## pyrite-type TiO₂ [Pa-3, no. 205]
DFT (PBEsol) results
calculated smallest direct gap: 1.746 eV
lab value: TiO2 (anatase, I41/amd): smallest direct gap 3.98 eV (experiment quoted from earlier work)

## GaSiO3 [P-31m], +1.5% shear strain between [1-100] and [0001]
GW (G0W0@HSE06) results
calculated smallest direct gap: 7.034 eV